Sr<sub>2</sub>SiAl<sub>7</sub> (space group P-4m2) by HSE => calculated band gap E<sub>g</sub> 0.00 eV
Ba<sub>3</sub>Lu<sub>4</sub>O<sub>9</sub> (space group R32), [11-20]–[1-100] shear strain: +5.4% by HSE => calculated band gap E<sub>g</sub> 4.69 eV [experiment: unstrained Ba3Lu4O9 (R3): band gap 5.64 eV (powder, diffuse reflectance)]